Computed values

Q: What does r²SCAN give for Sn2SCl2 in No. 43?
A: The density is 3.90 g/cm^3 and the atomization energy per atom is 3.21 eV per atom.

Q: What does r²SCAN+U+rVV10 give for SrCrO2 in No. 63?
A: The volume is 14.6 Å³ per atom.

Task: estimate the GGA-PBEsol result for defect chalcopyrite HgGa2Te4 in No. 82.
Answer: B0 31 GPa

Task: estimate the r²SCAN result for YScAlN3 in No. 156 (-1% biaxial strain in the (0001) plane).
Answer: energy relative to the unstrained structure 3.717 meV atom⁻¹ and average in-plane stress (σxx + σyy)/2 (tensile > 0) -4.911 GPa

Task: estimate the PET-MAD-S 1.6 (machine-learned potential) result for LuTiNbAl in No. 25.
Answer: lowest zone-center optical phonon frequency (negative if imaginary) 76.70 cm-1

Q: What does r²SCAN give for Rh3P2 in No. 115?
A: The formation energy per atom is -0.76 eV per atom.

Q: What does MS2 give for CuAl in Pm-3m?
A: The volume is 12.9 Å³ per atom.
When CuAl (C2/m) is measured, the volume is 14.03 Å³/atom (diffraction).

Task: estimate the DFT-LDA result for tetragonal BaMoO4 (remark: doubtful).
Answer: mh* (harmonic average over directions) 2.843 m_0

Q: What does r²SCAN+U give for CoTcO3 in No. 161?
A: The density is 6.41 g/cm^3 and the energy relative to competing phases is 14 meV atom⁻¹.

Q: What does HSE give for AuScO2 in No. 166?
A: The net spin moment is 0.00 μB/atom.

Task: estimate the r²SCAN result for EuMnB4 in Cmmm.
Answer: B0 162 GPa

Task: estimate the r²SCAN result for BaTiO3 in No. 76.
Answer: B0 115 GPa
In experiments on BaTiO3 (P4mm), the bulk modulus is 162 GPa.

Task: estimate the r²SCAN result for Li2BeO2 in I-42d.
Answer: density 2.36 g/cm^3 and atomization energy per atom 4.92 eV per atom

Task: estimate the PBE0 result for Lu4V3ReO14 in No. 166.
Answer: calculated smallest direct band-gap energy Eg,dir 2.28 eV and density 8.48 g/cm^3

Q: What does PET-OMAD-S (machine-learned potential) give for Y3Mg2Tl in No. 164?
A: The B0 is 47 GPa.

Q: What does r²SCAN give for Ti2NbMoCu2 in No. 51?
A: The density is 7.63 g/cm^3, the atomization energy per atom is 4.98 eV per atom and the total DOS at the Fermi energy is 0.719 per eV per atom.

Task: estimate the HSE result for rock-salt CaS in Fm-3m.
Answer: calculated band gap Eg 3.53 eV
In the lab, CaS (Fm-3m) shows a band gap of 4.4 eV (indirect).

Task: estimate the r²SCAN+rVV10 result for Cr2S3 in No. 12.
Answer: electron DOS mass 2.11 m_0, m*e along the lightest axis 0.16 m_0, electron effective mass in the heaviest direction 19.47 m_0, interband spacing to the next-higher band at the electron band edge 0.73 eV, hole density-of-states effective mass 1.58 m_0 and hole effective mass in the lightest direction 0.68 m_0

Q: What does r²SCAN give for TaOsGe in No. 62?
A: The net spin moment is 0.00 μB/atom.

Q: What does r²SCAN give for Ca2AlSbO6 in No. 14?
A: The formation energy per atom is -2.80 eV per atom.

Task: estimate the vdW-DF2 result for Mo3Cu in No. 221.
Answer: calculated band gap Eg 0.00 eV

Task: estimate the r²SCAN result for W4P in No. 115.
Answer: B0 295 GPa

Q: What does r²SCAN give for IrCdIn2 in No. 63?
A: The volume is 20.6 Å³ per atom.

Q: What does r²SCAN give for ThMnGe in No. 129?
A: The μ_0M (r2SCAN) is 0.00 T.